Computed values

crystal & symmetry & system & functional & remark & ε(0) & measured \\
\hline
matlockite-type SrFCl & P4/nmm & +1.5% uniaxial strain along [100] & PBEsol & - & 8.9 & unstrained SrFCl (P4/nmm): static permittivity = 8.2 (in the basal plane) \\
gallium bromide & #23 & - & r2SCAN+D4 & - & 4.9 & - \\
trisilicon tetranitride & #220 & in the unit cell of Ge$_{3}$N$_{4}$ & PBE & - & 11.0 & unstrained Si3N4 (amorphous): static permittivity = 7.5 (298 K) \\
dipotassium tetrabromozincate & #4 & - & r2SCAN+rVV10 & - & 6.1 & - \\
caesium hexafluoroantimonate & #148 & - & r2SCAN+rVV10 & - & 4.4 & - \\
BiNb$_{2}$O$_{8}$Tb & #5 & - & r2SCAN & - & 33.5 & - \\
Mg3ZnSe4 & P-43m & - & r2SCAN & - & 7.4 & - \\
NaCl-type lithium iodide & - & - & PBE & - & 21.3 & static permittivity = 16.85 \\
AsNiSc & #216 & - & PBEsol & - & 20.8 & - \\
ordered Na$_{0.75}$Li$_{0.25}$S & #187 & under uniaxial strain of -3% in the [0001] direction & PBEsol & doubtful & 9.0 & - \\
Y2Zr3O9 & P1 & - & r2SCAN & - & 20.1 & - \\
CdMg$_{2}$Se$_{4}$Zn & #111 & - & PBE & - & 9.0 & - \\